First-principles data

| formula | symmetry | case | experiment | functional | remark | result |
|---|---|---|---|---|---|---|
| cuprite (cuprous oxide) | - | -1.5% biaxial strain in the (001) plane | unstrained Cu2O (Pn-3m): volume 12.97 Å³/atom (diffraction) | DFT-PBEsol | - | mean atomic volume 12.6 Å3/atom |
| NaHgSe | C2/m, No. 12 | - | - | DFT-r2SCAN | without LO-TO splitting | highest optical phonon frequency at Γ 230 cm-1 |
| Ag₆ZnGa | Fm3̄m, No. 225 | - | - | DFT-PBEsol | - | ΔH_f -0.04 eV per atom |
| NaIrPdZn₃ | P6̄m2, No. 187 | - | - | DFT-r2SCAN | - | mean atomic volume 16.9 Å3/atom |
| iron telluride | - | free-standing 2D crystal | - | DFT-r2SCAN | doubtful | work function 4.87 eV |
| HgCdS₂ | R3m, No. 160 | - | - | DFT (LDA) | - | calculated energy gap 0.00 eV |
| LuScW₂N₆ | R3, No. 146 | - | - | r2SCAN+rVV10 | without LO-TO splitting | highest optical phonon frequency at Γ 973 cm-1 |
| L12 PtCu₃ | - | at 3 GPa | - | PET-OMAD-S (machine-learned potential) | - | bulk modulus B 192 GPa |
| GaAlW₂O₈ | Cm, No. 8 | - | - | DFT-HSE06 | - | calculated energy gap 2.24 eV |
| Mg₃Pt₃Ge₂Sb | Imm2, No. 44 | - | - | DFT-r2SCAN | - | density 8.90 g/cc; E_hull (compound itself excluded from the hull) 34 meV atom⁻¹; cohesive energy 4.27 eV per atom; Fermi-level density of states 0.40 per eV per atom |
| (112̄0) InScNP surface | R3m, No. 160 | 7.5 Å film | - | DFT-PBEsol | - | surface energy γ 0.65 J/m² |
| NaAu2P3 | C2/c | start: r²SCAN | - | G₀W₀@r2SCAN | - | minimum direct band gap E_g (G0W0 on r2SCAN) 1.33 eV; energy difference between the lowest direct and fundamental quasiparticle gaps (G₀W₀, r²SCAN starting point) 0.25 eV |
| RuPtNi₂Si₄ | Pm, No. 6 | 1 + 1 superlattice | - | DFT-PBE | doubtful: the average over energy may be far from the value at the Fermi level itself, and can even change the other way | average DOS within approximately ±0.4 eV of the Fermi level 0.330 states/eV per atom |
| TlLaSe₃ | Pmmn, No. 59 | - | - | r2SCAN+rVV10 | - | net magnetic moment μ 0.00 μB per atom |
| Ca₂CuZn₂SbAs₂ | P6₃/mmc, No. 194 | - | - | DFT-HSE06 | - | density 5.08 g/cc; E_hull (compound itself excluded from the hull) 29 meV atom⁻¹ |
| RhBO3 | R-3c | temperature: 300, grain: 20 | - | Boltzmann equation in PET-MAD, on a structure that the potential relaxed and DFT didn't | - | relative coherence contribution to the lattice thermal conductivity at room temperature (BTE, machine-learned potential) 1 %; Γ_4ph/Γ_total of heat-carrying modes (300 K, BTE, ML potential) 3 %; thermal-conductivity-weighted median phonon mean free path at room temperature from the BTE with a machine-learning interatomic potential 134.0 nm; average lattice thermal conductivity at room temperature for a grain size of 20 nm (BTE, machine-learning potential) 11.07 W m⁻¹ K⁻¹ |
| Li2TiTeO6 | R3 | - | - | DFT-r2SCAN | - | ΔH_f -2.18 eV per atom |
| RbGaSn₂O₆ | C2/m, No. 12 | - | - | r2SCAN+rVV10 | - | calculated energy gap 3.10 eV |
| YBeScO4 | Pnma | gap: HSE06, wavelength: 589, thickness: 500 | - | r2SCAN with independent particles and HSE06's gap, at long wavelengths | - | long-wavelength refractive index (IPA) 1.86; independent-particle birefringence Δn in the long-wavelength limit 0.051 |
| InGaP₂N₄O₂ | P1, No. 1 | - | - | WC | - | orientationally averaged effective hole mass (harmonic average) 1.767 m₀ |
| SrCdSiS₄ | Ama2, No. 40 | - | SrCdSiS4 (orthorhombic): density 3.559 g/cm³ (single crystal, calculated from X-ray cell) | r2SCAN+rVV10 | - | density 3.57 g/cc; cohesive energy 4.25 eV per atom |
| NaCl-type strontium sulfide | - | +1% uniaxial strain along [001] | unstrained SrS (NaCl type, Fm-3m): smallest direct gap 4.83 eV (single crystal, 2 K, direct gap at X point) | HSE06@PBE | - | calculated minimum direct band gap 3.990 eV |
| KCoMnAs₂ | I4̄m2, No. 119 | - | - | DFT-PBEsol | - | frequency of the lowest Γ-point optical mode (negative values denote imaginary frequencies) 110.4 cm-1 |
| rutile-type silica | - | - | density 4.287 g/cm³ (stishovite), cohesive energy 1809.7 kJ/mol (stishovite, 298 K, enthalpy of atomisation from thermochemical data) | DFT-PBE | - | density 4.13 g/cc; E_hull (compound itself excluded from the hull) 198 meV atom⁻¹; cohesive energy 6.19 eV per atom |